DFT results

mBJ predicts that Cd<sub>3</sub>Be<sub>2</sub>SSe<sub>4</sub> (I-4m2, No. 119) (under biaxial strain of -1.5% in the (001) plane) has a theoretical minimum vertical band gap of 2.091 eV.

DD-r²SCANH gives GaAl3PAs3 (R3m) a theoretical minimum vertical band gap of 2.320 eV.

HSE06@PBE predicts that SiO2 (I41/amd) has a theoretical minimum vertical band gap of 8.937 eV. Measurements on SiO2 (P42/mnm) find an optical gap of 8.75 eV (single crystal, 290 K, optical absorption threshold).

hybrid DFT (HSE06) gives Nb<sub>2</sub>HfO<sub>7</sub> (Pa-3, No. 205) a theoretical minimum vertical band gap of 5.286 eV.

hybrid DFT (HSE06) predicts that K2BeGeTe4 (I-4) (+3% biaxial strain in the (001) plane, other dimensions held) has a theoretical minimum vertical band gap of 2.073 eV.

DFT (r2SCAN) gives AlTaO4 (P1) (on the lattice of GaTaO4) a theoretical minimum vertical band gap of 3.515 eV.

hybrid DFT (HSE06) gives ordered Hf<sub>0.5</sub>Ti<sub>0.5</sub>O<sub>2</sub> (Cmmm, No. 65) a theoretical minimum vertical band gap of 3.908 eV, a G<sub>Hill</sub> of 119.8 GPa, a VRH Young's modulus of 308.1 GPa, a Poisson's ratio (Voigt–Reuss–Hill average) of 0.286, a longitudinal sound velocity v<sub>l</sub> (polycrystalline) of 7.507 km/s and a polycrystalline shear wave velocity of 4.109 km/s.

r²SCANh gives Ga<sub>8</sub>N<sub>2</sub>AsP<sub>3</sub>Sb<sub>2</sub> (C2, No. 5) a theoretical minimum vertical band gap of 1.595 eV and a median optical transition energy E<sub>med</sub> of 4.816 eV.

PBE0-1/3+SOC gives SrBa<sub>2</sub>Cl<sub>6</sub> (P-62m, No. 189) a theoretical minimum vertical band gap of 7.053 eV.

DD-RSH-CAM gives C<sub>10</sub>H<sub>7</sub>F<sub>2</sub>NO<sub>3</sub>S (P-1, No. 2) a theoretical minimum vertical band gap of 6.379 eV.

GW (G₀W₀@PBEsol) predicts that NaHCl<sub>2</sub> (Pnnm, No. 58) (+4.5% axial strain in the [010] direction) has a theoretical minimum vertical band gap of 8.218 eV.

HISS predicts that MgGe<sub>4</sub>O<sub>9</sub> (C2, No. 5) has a theoretical minimum vertical band gap of 6.202 eV.

HSE06+D3(BJ) gives C<sub>3</sub>H<sub>5</sub>I<sub>5</sub>NNb (Pna2<sub>1</sub>, No. 33) a theoretical minimum vertical band gap of 1.660 eV and a hole effective mass (harmonic mean over directions) of 3.236 m_0.

DSH gives Ti<sub>2</sub>CaO<sub>5</sub> (Pmmn, No. 59) a theoretical minimum vertical band gap of 6.462 eV.

rev-vdW-DF2 predicts that InSeBr (P2<sub>1</sub>/m, No. 11) has a theoretical minimum vertical band gap of 1.209 eV.

hybrid DFT (HSE06) gives Sc3In2AlN6 (Amm2) a theoretical minimum vertical band gap of 2.008 eV.

hybrid DFT (HSE06) gives chalcopyrite ZnSiP<sub>2</sub> (under uniaxial strain of +1.6% in the [100] direction, other dimensions fixed) a theoretical minimum vertical band gap of 2.010 eV, a strain energy per atom of 2.072 meV atom⁻¹ and a tension-positive uniaxial stress of 2.277 GPa. In the lab, unstrained ZnSiP2 (I-42d) shows a smallest direct gap of 3.03 eV (80 K, thermoreflection).

DFT (r2SCAN) predicts that C2H8ZnN2O4Te2 (P21/c) (at 8 GPa) has a theoretical minimum vertical band gap of 2.292 eV.

hybrid DFT (HSE06) predicts that CsCa<sub>2</sub>NaCl<sub>6</sub> (R3, No. 146) has a theoretical minimum vertical band gap of 6.576 eV.

WC predicts that Ba3Lu2Se6 (I4/mmm) has a theoretical minimum vertical band gap of 1.153 eV.

hybrid DFT (HSE06) gives LiSbF6 (Fm-3m) a theoretical minimum vertical band gap of 6.898 eV.

r²SCAN+D3(BJ) gives Sn<sub>3</sub>HfS<sub>6</sub>Se<sub>2</sub> (P3m1, No. 156) (under biaxial strain of +1.5% in the (10-10) plane) a theoretical minimum vertical band gap of 1.212 eV.

hybrid DFT (HSE06) predicts that KC<sub>2</sub>O<sub>2</sub> (C2/m, No. 12) (same cell size and shape as RbC<sub>2</sub>O<sub>2</sub>) has a theoretical minimum vertical band gap of 4.386 eV.

HSE06+D3 gives CaClI (C2/m, No. 12) (0.5 GPa) a theoretical minimum vertical band gap of 5.325 eV.

B3PW91 predicts that Hg<sub>3</sub>Mg<sub>2</sub>Se<sub>3</sub>Te<sub>2</sub> (R3m, No. 160) (under biaxial strain of +3% in the (0001) plane) has a theoretical minimum vertical band gap of 0.337 eV.

SCAN+rVV10 gives Ga4Al3InAs6Sb2 (Cm) a theoretical minimum vertical band gap of 0.408 eV.

hybrid DFT (HSE06) gives Mg7ZnO8 (R-3m) a theoretical minimum vertical band gap of 5.419 eV.

SOGGA gives monoclinic NbAlO<sub>4</sub> (C2/m, No. 12) (ε<sub>biax</sub> = +2% in the (001) plane, all other strains zero) a theoretical minimum vertical band gap of 3.753 eV.

hybrid DFT (HSE06) predicts that Sn2Pb2SeTe3 (P3m1) has a theoretical minimum vertical band gap of 0.623 eV.

TASK gives HfS<sub>3</sub> (P2<sub>1</sub>/m, No. 11) (shear strain of +1.8% between the [100] and [010] directions) a theoretical minimum vertical band gap of 1.908 eV. When HfS3 (monoclinic ZrSe3-type, P21/m) is measured, the smallest direct gap is 2.3 eV (nanostructure, UV-vis-NIR absorption).

HSE06+D3(BJ) predicts that Sn<sub>3</sub>S<sub>3</sub>Se<sub>2</sub>Te (R3, No. 146) has a theoretical minimum vertical band gap of 1.449 eV.

optB88-vdW predicts that In2Al3As3P2 (Imm2) has a theoretical minimum vertical band gap of 1.077 eV.